Computed values

| crystal | symmetry | case | theory | remark | result | measured |
|---|---|---|---|---|---|---|
| HfTiO<sub>4</sub> (hafnium titanate) | Cmmm | - | HSE06 | - | computed smallest direct gap 3.88 eV | - |
| BiLaTe<sub>3</sub> | C2/m | - | HSE06 | - | computed smallest direct gap 1.13 eV | - |
| Cs<sub>2</sub>Te (caesium telluride) | Pnma | - | HSE06+D3 | - | computed smallest direct gap 2.79 eV; density 4.75 g/cm3; ΔE vs. competing phases -157 meV/atom | - |
| TiSr<sub>2</sub>GeO<sub>6</sub> | Fm-3m | - | HSE06 | - | computed smallest direct gap 4.40 eV | - |
| UO3 | P6/mmm | - | r2SCAN+U | - | computed smallest direct gap 0.81 eV | UO3 (P21): band gap 2.17 eV (experimental value quoted from Idriss) |
| SmOBr | R-3m | - | HSE06 | 4f levels left out | computed smallest direct gap 5.42 eV | - |
| CdGeN2 | I-42d | - | HSEsol | - | computed smallest direct gap 2.12 eV; density 6.97 g/cm3; ΔE vs. competing phases 40 meV/atom | - |
| OsBaO<sub>5</sub> | P4 | - | HSE06 | - | computed smallest direct gap 2.46 eV | - |
| RbBr<sub>3</sub> (rubidium tribromide) | C2/m | - | r2SCAN+rVV10 | - | computed smallest direct gap 2.01 eV | - |
| HBO<sub>2</sub> (metaboric acid) | P2<sub>1</sub> | - | HSE06 | - | computed smallest direct gap 8.53 eV | - |
| BaMoO3Cl2 | P1 | - | r2SCAN+rVV10 | - | computed smallest direct gap 3.56 eV | - |
| BaZnF<sub>4</sub> (barium zinc fluoride) | Cmc2<sub>1</sub> | - | HSE06 | - | computed smallest direct gap 7.14 eV | - |
| CuSrTeF | P4/nmm | - | HSE06 | - | computed smallest direct gap 2.52 eV | - |
| α-lithium metaborate | - | - | r2SCAN | - | computed smallest direct gap 6.25 eV | optical gap 7.56 eV (vacuum-UV transmission cutoff) |
| LiAlO<sub>2</sub> (lithium aluminum oxide) | Cmc2<sub>1</sub> | ISPIN = 1 | r2SCAN+U | - | computed smallest direct gap 7.27 eV | - |
| Hf2TeBr6 | P-1 | - | HSE06 | - | computed smallest direct gap 2.50 eV | - |
| HfZnLu<sub>2</sub>O<sub>6</sub> | P2<sub>1</sub>/c | - | r2SCANh | - | computed smallest direct gap 6.06 eV; computed band-gap energy (incl. SOC) 5.64 eV; density 9.60 g/cm3; ΔE vs. competing phases 85 meV/atom | - |
| Mn<sub>2</sub>NaSbSe | P4mm | - | HSE06 | - | computed smallest direct gap 1.83 eV | - |
| CsRb2KS4 | P3m1 | - | HSE06 | - | computed smallest direct gap 2.64 eV | - |
| Ba5O4(O2) | I4mm | - | HSE06 | - | computed smallest direct gap 3.52 eV | - |
| TiAl<sub>2</sub>MgN<sub>4</sub> | P-3m1 | - | r2SCAN | - | computed smallest direct gap 1.89 eV | - |
| HgBr<sub>2</sub> (mercury(II) bromide) | Pa-3 | - | r2SCAN+rVV10 | - | computed smallest direct gap 2.53 eV | HgBr2 (Cmc21): band gap 3.3 eV |
| TiVB<sub>2</sub>O<sub>6</sub> | R-3 | - | HSE06 | - | computed smallest direct gap 1.59 eV; density 3.87 g/cm3 | - |
| WMgBa<sub>2</sub>N<sub>4</sub> | I-4 | - | HSE06 | - | computed smallest direct gap 3.24 eV; density 6.39 g/cm3 | - |
| V<sub>2</sub>O<sub>5</sub>H<sub>3</sub> | Cm | - | r2SCAN+rVV10 | - | computed smallest direct gap 0.75 eV | - |
| HgAsO<sub>3</sub> | P-31m | - | HSE06 | - | computed smallest direct gap 2.88 eV | - |
| Sr4SnS5 | Imm2 | - | HSE06 | - | computed smallest direct gap 1.21 eV; density 3.85 g/cm3; ΔE vs. competing phases 22 meV/atom | - |
| PbHfO<sub>3</sub> (lead hafnate) | Pnma | - | HSE06 | - | computed smallest direct gap 3.79 eV | PbHfO3 (perovskite, Pbam): band gap 3.4 eV (optical measurement) |
| InCd<sub>3</sub>KO<sub>5</sub> | R3m | - | HSE06 | - | computed smallest direct gap 0.05 eV | - |
| KGeCl3 | P212121 | - | HSE06 | - | computed smallest direct gap 4.19 eV | - |
| HgBrF | Pnma | - | HSE06 | - | computed smallest direct gap 3.31 eV | - |
| InLuRb<sub>2</sub>Br<sub>6</sub> | P2<sub>1</sub> | - | HSE06 | - | computed smallest direct gap 4.23 eV | - |